Computed values

Formula; Space group; Case; experiment; Method; Remark; Result
monoclinic Ag1 Cu1 O4 Pt1; C2/m, no. 12; -; -; r2SCAN; -; "elastic stiffness C44 28.2 GPa; elastic stiffness C55 31.5 GPa; elastic stiffness C66 43.2 GPa; elastic stiffness C15 -13.3 GPa; elastic stiffness C25 18.9 GPa; elastic stiffness C35 10.7 GPa"
monoclinic As2 O7 Zn2; C2/c, no. 15; -; -; HISS+SOC; -; volume 12.4 Å^3/atom
orthorhombic Co1 Ga2 V1; Pnma, no. 62; -; -; r2SCAN; -; ΔE = E(FM) − E(lowest order, noncollinear included) 52 meV per magnetic atom
orthorhombic Bi1 F4 Rb1; Pmmn, no. 59; -; -; r2SCAN with spin–orbit coupling; -; "spin splitting of the valence band 0.00 meV; linear-in-k valence-band spin-splitting parameter 0.00 eV Å; spin splitting Δ_CB 0.00 meV; CB spin-splitting coefficient α 0.00 eV Å"
L12 TiPt3; Pm-3m; -1% uniaxial strain along [111]; -; EAM (force field); -; lowest optical phonon frequency at Γ (imaginary shown as negative) 91.47 1/cm
cubic Ru1 Zn4 Zr1; F-43m, no. 216; -; -; ab initio molecular dynamics (r2SCAN, at a learned potential's melting point); -; mean atomic volume of the crystal at the computed melting point from first-principles molecular dynamics 15.24 Å^3/atom
amorphous O-Ge (33.3 at.% Ge, balance O); -; substitutional Bi on the Ge site (Bi_{Ge}); -; HSE06; "this method missed its lab check; a learned potential made the glass; only 2 of 6 sites gave a value"; σ[ε_vert(-2→-1) − E_VBM] over sites 0.72 eV
tetragonal Al3 La2 Sn1 Zn4; P-4m2, no. 115; -; -; r2SCAN; -; density of states at the Fermi level with spin-orbit coupling 0.29 per eV per atom
tetragonal Pd1 Rh2 Ta1; P4/mmm, no. 123; -; -; r2SCAN; -; "bare Drude plasma energy 4.66 eV; minimum principal-axis bare plasma energy ħω_p,min 4.45 eV; lowest plasmon frequency 9.79 eV; percentage of solar radiation absorbed by an opaque slab 40 %; luminous transmittance of a 10 nm thick film 10 %; width of the energy range where the principal components of Re ε differ in sign 0.00 eV"
Ca2La4Hf2ON; I4/mmm; -; -; PBEsol; without LO-TO splitting; highest Γ-point phonon frequency 416 1/cm
orthorhombic Ge4 La3; Immm, no. 71; -; -; r2SCAN; -; "bare Drude plasma energy 2.89 eV; minimum principal-axis bare plasma energy ħω_p,min 2.23 eV; lowest plasmon frequency 13.42 eV; percentage of solar radiation absorbed by an opaque slab 49 %; luminous transmittance of a 10 nm thick film 31 %; width of the energy range where the principal components of Re ε differ in sign 0.00 eV"
HfO₂/V₃Ca interface; -; -; -; r2SCAN; "a learned potential made the glass; this method failed a lab check: effective work function on HfO₂"; effective work function (EWF) 3.270 eV
monoclinic Nb1 O4 V1; C2, no. 5; -; -; r2SCAN+U; -; average spin moment per V atom including induced moments 2 Bohr magnetons
orthorhombic Al6 Au1 Ni5; Cmmm, no. 65; -; -; r2SCAN; -; bulk modulus 170 GPa
rhombohedral In1 N7 Sc6; R-3, no. 148; -; -; r2SCAN; -; calculated band gap 1.05 eV
V4BC2; Cmcm; -; -; r2SCAN; -; phonon-limited resistivity at room temperature along the most conductive direction (r2SCAN) 49.33 μΩ-cm
orthorhombic Mo3 Ti1; Immm, no. 71; -; -; r2SCAN; -; bulk modulus 226 GPa
orthorhombic B10 Rh1 Th2; Pbam, no. 55; -; -; r2SCAN; -; "N_6d(E_F) of Th in states/(eV·Th atom) 0.25; N_5f(E_F) of Th in states/(eV·Th atom) 0.27; N_4d(E_F) of Rh in states/(eV·Rh atom) 0.29; N_2p(E_F) of B in states/(eV·B atom) 0.083"
tetragonal As1 In1 Pd5; P4/mmm, no. 123; -; -; r2SCAN+D3(BJ)-ATM; -; density of electronic states g(E) within roughly 0.2 eV on either side of the Fermi level 0.166 states/eV per atom
monoclinic Ca1 Mn1 O7 P2; P2₁/c, no. 14; -; -; r2SCAN+U shifted to the HSE06 gap; -; "589 nm index of refraction with vibration direction nearly normal to (001) 1.65; refractive index for 589 nm light polarised at an angle of 5° to the a-axis 1.67; refractive index at 589 nm for light polarized along b 1.68"
hexagonal Cr1 Pt3; P6₃/mmc, no. 194; -; Cr1 Pt3 (Pm-3m): ordered moment = 2.88 μB (for Cr, polarized neutron diffraction); v2-sregTM; -; "density of electronic states g(E) within roughly 0.2 eV on either side of the Fermi level 1.518 states/eV per atom; electron spin polarization in an energy window around E_F 51.56 %; maximum local spin moment 2.642 Bohr magnetons"
rhombohedral In7 Te10; R32, no. 155; -; volume = 35.52 Å³/atom (diffraction); r2SCAN+rVV10, at 300 K with vibrations; -; equilibrium volume at room temperature (r2SCAN + phonons) 36.61 Å^3/atom
Ca2SiB2O7; P-421m; Ge on B's site; -; r2SCAN with HSE06 band edges; -; "zero-phonon line energy E_ZPL for capture of a hole by the defect with charge -1 4.09 eV; relaxation energy for hole capture in charge state -1 1.87 eV; avg. phonon energy (h⁺ capture at q = -1) 59 meV; Huang–Rhys factor S (lower bound, hole capture, q = -1) 31.6; classical barrier for nonradiative hole capture in charge state -1 0.66 eV; PL peak position for radiative hole capture by the -1 charge state 2.22 eV"
orthorhombic Cu2 La3 Rh2 Si4; Immm, no. 71; -; -; r2SCAN; -; "optical reflectivity R at 450 nm 45 %; optical reflectivity R at 550 nm 46 %; optical reflectivity R at 633 nm 53 %; optical reflectivity R at 650 nm 56 %"
La12ZnSi5; Immm; -; -; r2SCAN; -; "width of the energy range where the principal components of Re ε differ in sign 0.00 eV; average imaginary part of the interband relative permittivity (800–2500 nm) 42"
P63/mmc Co(0001) on Pbcn AlTaO4(010); -; -; -; r2SCAN+rVV10 with HSE06 band edges; this method failed a lab check: a barrier's change between two metals on one substrate; "E_c − E_F at the interface 1.27 eV; E_F − E_v at the interface 3.71 eV"
tetragonal Ba1 Li2 S4 Si1; I-42m, no. 121; at 600 K; -; r2SCAN; -; "median MFP of heat-carrying phonons 15 nm; median v_g (heat carriers) 2.6 km/s; median heat-carrier lifetime 4.6 ps"
zinc-blende ZnS; F-43m; +2% uniaxial strain along [001], other dimensions held; unstrained ZnS (β, F-43m): static permittivity = 8.3; r2SCAN+D4; -; low-frequency dielectric constant 8.6
monoclinic Ba5 Bi2; C2/c, no. 15; -; -; r2SCAN+rVV10 shifted to the HSE06 gap; -; "refractive index n for 589 nm light polarised at 24° to the c axis 3.01; refractive index at 589 nm for light polarized along b 3.09; refractive index for 589 nm light polarised at an angle of 16° to the a-axis 3.48"
MnRu2In3; P4/mmm; on the lattice of MnCo2In3; -; r2SCAN; -; "density of electronic states g(E) within roughly 0.2 eV on either side of the Fermi level 0.670 states/eV per atom; electron spin polarization in an energy window around E_F -10.35 %; maximum local spin moment 3.620 Bohr magnetons; orbital magnetic moment of the most magnetic element 0.018 Bohr magnetons"
orthorhombic Ca1 In1 K2 Sb2; Ibam, no. 72; -; -; r2SCAN+rVV10; -; volume 35.9 Å^3/atom
geikielite (MgTiO₃); -; CB electrons; -; HSE06 with spin–orbit coupling; -; "thermopower at room temperature for a doping level of 1e+18 cm⁻³ -818 μV K⁻¹; thermopower at room temperature for a doping level of 1e+19 cm⁻³ -620 μV K⁻¹; thermopower at room temperature for a doping level of 1e+20 cm⁻³ -422 μV K⁻¹; thermopower at room temperature for a doping level of 1e+21 cm⁻³ -224 μV K⁻¹"